With r²SCAN, we obtain for Pd4Hf3Sc [Pm] a mean Bader basin volume (Sc) of 11.0 Å³, a mean Bader basin volume (Hf) of 14.7 Å³ and a mean Bader basin volume (Pd) of 23.3 Å³.
With r²SCAN, we obtain for WSrN3 [P1] a mean on site force constant (Sr) of 106 N/m, a mean on site force constant (W) of 702 N/m and a mean on site force constant (N) of 281 N/m.
With r²SCAN, we obtain for AlZnPdRh [P4mm] (under an applied pressure of 12 GPa) a lowest optical phonon at the zone centre (negative if imaginary) of 141.5 cm⁻¹.
Calculations on Sc4PtCu2Ga [R-3m] with PBEsol+SOC yield a density of states within about 0.2 eV of the Fermi level of 0.744 states/eV per atom.
Calculations on GaRhMg2 [P63/mmc] with r²SCAN yield a mean Bader charge (Mg) of 1.50 e, a mean Bader charge (Rh) of -2.71 e and a mean Bader charge (Ga) of -0.29 e.
Calculations on the (10-11) facet of SnInTe2 [R-3m] with r²SCAN+rVV10 yield a surface energy of 0.39 J/m².
With r²SCAN+rVV10, we obtain for HfCuRbSe3 [P21/m] a band centre from the valence band top (filled shells, Se 4p) of -3.32 eV.
Calculations on Nb2BaO6 [C2/m] (-1.6% uniaxial strain parallel to [001]) with GGA-PBEsol yield a lowest optical phonon at the zone centre (negative if imaginary) of 81.08 cm⁻¹.
Calculations on MgGa2GeN4 [I-42m] with the study of doping limits (r²SCAN, against HSE06's band edges) yield a n-type doping limit below the conduction-band bottom of 0.78 eV and a p-type doping limit above the valence-band top of 1.72 eV.
With TPSS, we obtain for Hf2ZrNbN4 [Pmmm] a density of states within about 0.2 eV of the Fermi level of 0.336 states/eV per atom.
With r²SCAN, we obtain for MnZn2 [I41/amd] an absorption of a small sphere in water (400 to 700 nm) of 17 μm²/μm³ and an absorption of a small sphere in water (700 to 1350 nm) of 4.2 μm²/μm³.
Calculations on Al2CaSiO6 [P1] with r²SCAN yield an elastic constant (C44) of 97.0 GPa, an elastic constant (C55) of 67.7 GPa, an elastic constant (C66) of 90.4 GPa, an elastic constant (C14) of -4.3 GPa, an elastic constant (C15) of 23.3 GPa and an elastic constant (C16) of 5.4 GPa.
Calculations on the (110) surface of LaAuCuGa2 [P4/nmm] (8.7 Å film) with SOGGA (remark: doubtful) yield a density of states within about 0.2 eV of the Fermi level of 0.543 states/eV per atom.
Experiment gives PbS (Fm-3m) a volume of 25.86 Å³/atom (120 K, diffraction). With vdW-DF-C09, we obtain for PbS [R3m] a volume of 31.1 Å³ per atom.
Calculations on TiRh2Sb [I4/mmm] with r²SCAN yield an interband ε2 (0.5 eV) of 33, an interband ε2 (0.75 eV) of 31, an interband ε2 (1 eV) of 27, an interband ε2 (1.25 eV) of 21, an interband ε2 (1.5 eV) of 24 and an interband ε2 (2 eV) of 23.
Calculations on HfTaNbWSi2 [Cm] with r²SCAN yield a volume of 16.2 Å³ per atom.